First-principles data

Fe2 O24 P6 Sn1 Ti3 (space group P1) was studied in r2SCAN+U shifted to the HSE06 gap, where its calculated absorption onset energy minus bandgap equals 0.01 eV, its direct-transition absorption onset at α = 10 × 10⁴ cm⁻¹ equals 1.42 eV, its absorption coefficient at 589 nm from direct transitions equals 0.00 per μm and its theoretical maximum power conversion efficiency of a 0.5 μm thick solar cell from direct absorption equals 13.3 %.
perovskite CaZrS3 (space group Pnma) was studied in r2SCANh, where its calculated energy band gap equals 2.09 eV.
Within DFT-r2SCAN, Sr2Au4Ge3Si (space group P-4m2) is found to have an average Bader volume of Sr of 18.6 Å3, an average Bader volume of Au of 25.1 Å3, an average Bader volume of Ge of 18.8 Å3 and an average Bader volume of Si of 17.6 Å3.
FrPtF6 (space group R-3m) (+2% biaxial strain in the (0001) plane) was studied in DFT-r2SCAN, where its lowest zone-center optical phonon frequency (negative if imaginary) equals 40.76 cm^-1.
Within r2SCAN + spin-orbit coupling, Br1 Ca2 Cl3 (space group R-3m) is found to have a spin-splitting energy ΔE (VB) of 0.00 meV, a linear spin-splitting coefficient for holes of 0.00 eV Å, a spin splitting of the conduction band of 0.00 meV and a CB spin-splitting coefficient α of 0.00 eV Å.
Within r2SCAN+rVV10 with HSE06 band edges, V_Sn in Janus SnSeS (space group P3m1) (Δμ at the growth limit of lowest defect ΔHf) is found to have a formation energy in the -2 charge state with the Fermi level at the valence band maximum of 5.27 eV and a formation energy in the -3 charge state with the Fermi level at the valence band maximum of 7.31 eV.
Within r2SCAN+U, Fe2 Fr2 K4 O5 (space group C2/m) is found to have a shortest Fe–O bond length of 1.86 Å, a shortest K–O bond length of 2.65 Å and a shortest Fr–O bond length of 3.16 Å.
Ni2 Se1 Ta1 Te2 (space group P21/m) was studied in r2SCAN+rVV10, where its ħω_p (intraband, unscreened) equals 2.23 eV, its minimum unscreened plasma energy over polarizations equals 0.76 eV, its first (lowest) plasmon energy equals 18.46 eV, its solar energy absorption of an opaque layer equals 59 %, its fraction of daylight transmitted by a 10-nm-thick film equals 33 % and its width of the photon-energy range with hyperbolic dispersion equals 0.26 eV.
Within DFT-r2SCAN, Pt2 Rh1 Sr8 (space group C2/m) is found to have a N(EF) of 0.45 per eV per atom.
C19H16N4O (space group Cc) was studied in r2SCAN+rVV10, where its mean Bader charge on carbon atoms equals 0.18 e, its mean Bader charge on hydrogen atoms equals 0.15 e, its mean Bader charge on oxygen atoms equals -1.26 e and its mean Bader charge on nitrogen atoms equals -1.11 e.
Within r2SCAN+rVV10 with HSE06 band edges, cubic MgSe(100)/cubic SrTe(100) is found to have a valence band offset (MgSe relative to SrTe) of -0.63 eV and a conduction band offset (MgSe relative to SrTe) of -0.29 eV.
Au3 Ca2 Ga4 Ni1 (space group P-4m2) was studied in DFT-HSE06, where its mean atomic volume equals 19.6 Å^3/atom.
RbVO3 (space group Pbcm) was studied in DFT-r2SCAN, where its cell length a equals 5.306 Å, its unit-cell parameter b equals 11.38 Å, its lattice constant c equals 5.702 Å, its density equals 3.557 g/cm³, its average nearest-neighbour interatomic distance equals 1.929 Å and its minimum nearest-neighbour distance equals 1.642 Å. In the lab, RbVO3 (Pbcm) shows a = 5.261, b = 11.425, c = 5.715 Å (diffraction, on the paper's own axes).
Within DFT-r2SCAN, Ag2 Ge1 In2 S6 (space group Cc) is found to have a high-frequency relative permittivity of 6.00, an ε0 − ε∞ of 4.16, an index of refraction (n) of 2.45, a birefringence δ of 0.078, a reflectivity below the band gap of 0.177 and an electronic part of the polarisability (αel) of 38.8 Å³ per formula unit.
Within r2SCAN+rVV10 shifted to the HSE06 gap, F4 O1 Se1 Tl2 (space group Cmcm) is found to have a refractive index n along [100] at λ = 589 nm of 1.99, a refractive index along the b axis at 589 nm of 1.89 and a refractive index at 589 nm for light polarized along c of 2.01.
Au2 S1 (space group Pn-3m) (+1.6% uniaxial deformation along [111]) was studied in DFT-PBEsol, where its calculated minimum vertical band gap equals 1.937 eV.
Within r2SCAN+rVV10, the (100) face of Hg1 Li1 O4 V1 (space group Cmcm) is found to have a surface IP of 7.26 eV.
Within DFT-r2SCAN, Nb2 Ta1 W3 (space group P4/mmm) is found to have an optical dielectric constant (real part, 633 nm) of -4.4 and an imaginary relative permittivity (2nk) at 633 nm of 17.
Within r2SCAN+rVV10, Cu1 Ge1 Pu1 Te3 (space group P21/m) is found to have an energy above hull (E_hull) of 72 meV atom⁻¹, an energy of cohesion of 3.82 eV/atom, a density of 7.74 g/cm³ and a heat of formation with spin-orbit effects included of -0.560 eV/atom.
Al6 Ca1 Pd1 (space group P4/mmm) (under biaxial strain of -2.4% in the (001) plane) was studied in MACE-MPA-0 (machine-learned potential), where its lowest zone-center optical phonon frequency (negative if imaginary) equals 95.22 cm^-1.
Within DFT-r2SCAN, Ba1 F6 Pb2 (space group Immm) is found to have a mean atomic volume of 18.1 Å^3/atom.
Within DFT-PBEsol, In3 Zr5 (space group Fmmm) is found to have a formation energy from the elements of -0.29 eV/atom.
Within r2SCAN+U, Ni1 O6 Ti1 Y2 (space group P21/c) is found to have an effective electron mass in the b direction of 2.4 m0, a me* at 23° from the (100) plane normal of 3.5 m0 and an effective mass of electrons at an angle of 3° to [10−1] of 24 m0.
Within r2SCAN+rVV10, Eu1 H4 N1 O8 S2 (space group P21/c) is found to have a net magnetization of 0.38 μB per atom.
Within r2SCAN+rVV10, CaCd(OH)2Cl2 (space group P3m1) is found to have a m*_DOS (electrons) of 0.48 m0, a conduction-band effective DOS at room temperature of 8.4e+18 cm^-3, an energy separation between the two lowest conduction bands of 2.65 eV, an effective hole mass of 3.3 m0, a valence-band density-of-states effective mass of 12 m0 and a NV (300 K) of 1.1e+21 cm^-3.
Within DFT-r2SCAN, Co2 Mg1 S4 (space group Fd-3m) is found to have a zz component of the Mg electric-field-gradient tensor in its principal axis system of 0.00 ×10²¹ V/m², a zz component of the Co electric-field-gradient tensor in its principal axis system of -1.43 ×10²¹ V/m², an asymmetry parameter η of the Co EFG tensor of 0.00, a Co NQCC (absolute value) of 14.5 MHz, a highest ν_NQR(Co) of 3.11 MHz and a zz component of the S electric-field-gradient tensor in its principal axis system of -2.55 ×10²¹ V/m².
Hg4 S1 Te3 (space group Cm) was studied in DFT-PBEsol, where its lowest zone-center optical phonon frequency (negative if imaginary) equals 16.90 cm^-1.
S substituting for As (site 2 of 3) in In5PAs3Sb (space group C2) (1 in 9) was studied in DFT-r2SCAN, where its substitutional energy equals 0.15 eV.
Br6 K2 Na3 Rb1 (space group C2/m) was studied in r2SCAN+rVV10, where its mean atomic volume equals 30.8 Å^3/atom.
Ca1 K1 Sr1 Te4 Y1 (space group Imma) was studied in r2SCAN+rVV10, where its density equals 4.57 g/cm³, its energy relative to competing phases equals 11 meV atom⁻¹ and its energy of cohesion equals 4.23 eV/atom.
Pd1 Si2 Y3 Zn3 (space group P-62m) was studied in DFT-r2SCAN, where its zz component of the Y electric-field-gradient tensor in its principal axis system equals -2.58 ×10²¹ V/m², its asymmetry parameter η of the Y EFG tensor equals 0.38, its zz component of the Pd electric-field-gradient tensor in its principal axis system equals 0.96 ×10²¹ V/m², its asymmetry parameter η of the Pd EFG tensor equals 0.00, its Pd NQCC (absolute value) equals 15.3 MHz and its highest ν_NQR(Pd) equals 4.58 MHz.
MnPaO5 (space group C2/c) was studied in DFT-r2SCAN, where its plasma frequency ωp equals 1.37 eV, its Fermi velocity vF (rms) equals 1.31 ×10⁵ m/s, its interconnect figure of merit ρλ equals 38.1 ×10⁻¹⁶ Ω m², its minimum unscreened plasma frequency equals 0.86 eV, its ħω_p (max) equals 1.71 eV and its resistivity–mean free path product along the best axis equals 28.3 ×10⁻¹⁶ Ω m².